Calculated properties

Experiment gives NbP (I41md) a band gap of 0 eV (a metal, no gap). r2SCAN meta-GGA predicts that tetragonal NbP (I4_1md) has a calculated band gap Eg of 0.00 eV.
HSE06 hybrid DFT predicts that rhombohedral Na2MnH2O (R3m) has a calculated band gap Eg of 3.64 eV.
r²SCAN+rVV10 predicts that hexagonal MnCoAs (P-62m) has a calculated band gap Eg of 0.00 eV.
r2SCAN meta-GGA predicts that K2TeF6 (P-3) has a calculated band gap Eg of 3.70 eV.
HSE06 hybrid DFT gives Ag2PdBr6 (P-31m) a calculated band gap Eg of 0.54 eV.
HSE06 hybrid DFT gives monoclinic LiTaSiO5 (P2_1/c) a calculated band gap Eg of 5.55 eV.
HSE06+D3 predicts that triclinic CdAlCl4 (P-1) has a calculated band gap Eg of 3.83 eV.
HSE06@PBE predicts that trigonal GaInBP3 (P3m1) has a calculated band gap Eg of 0.90 eV.